Simulation summary

Formula & Symmetry & Method & Result & experiment \\
\hline
TiNi$_3$ & #194 & r²SCAN, from the Fermi surface & mean plasma frequency 2.25 eV & - \\
CdPo & #216 & HSE06+D3 & mean atomic volume 36.4 A^3/atom & volume 37.01 Å³/atom (diffraction) \\